Computed values

Formula & Symmetry & Case & experiment & Theory & Result \\
\hline
Er & P63/mmc & - & shear modulus = 28.2 GPa (single crystal, Hill average of measured single-crystal constants), Young's modulus = 73.4 GPa (hcp), Poisson's ratio = 0.25 (hcp), density = 9.07 g/cm³ (hcp), bulk modulus = 44.4 GPa (CRC handbook value) & r²SCAN & modulus of elasticity in shear 31.9 GPa; Young's modulus (Y) 77.1 GPa; Poisson's ratio 0.21; density 8.92 g/cm^3; K 44.1 GPa; elastic anisotropy (universal index) 0.05 \\
Fe2Ni3 & C2/m & - & - & r²SCAN & volume-specific absorption cross-section σ$_{abs}$/V of a small sphere in H₂O (400–700 nm) 13 μm²/μm³; volume-specific absorption cross-section σ$_{abs}$/V of a small sphere in H₂O (700–1350 nm) 4.6 μm²/μm³ \\
Sc$_{4}$C$_{3}$ & I$\bar{4}$3d, #220 & Zn at the Sc position, under the most favorable growth conditions for the defect & - & r²SCAN with HSE06 band edges & defect formation enthalpy with the Fermi energy at midgap 1.45 eV \\
NiGe4 & P4/mmm & - & - & r²SCAN+rVV10 & magnitude of the Ge quadrupole coupling constant 25.6 MHz; position of the highest-frequency peak in the germanium NQR spectrum 4.24 MHz \\
FeRuP & P4/nmm, #129 & - & - & r²SCAN & density of states at the Fermi level 0.30 per eV per atom \\
film of cubic LaS(100) on anti-Ruddlesden–Popper Ca$_{4}$Bi$_{2}$O(001) & - & - & - & r²SCAN+rVV10 & shortest nearest-neighbour distance across the interface 2.88 angstrom; interface dipole (ID) -0.736 eV \\
chalcopyrite AgInTe$_{2}$ & - & - & smallest direct gap = 1.12 eV (300 K, absorption) & r²SCAN+D3 & calculated minimum direct band gap 0.59 eV \\
TiGaN$_{2}$ & R3m, #160 & - & - & HSE & calculated energy gap 0.00 eV \\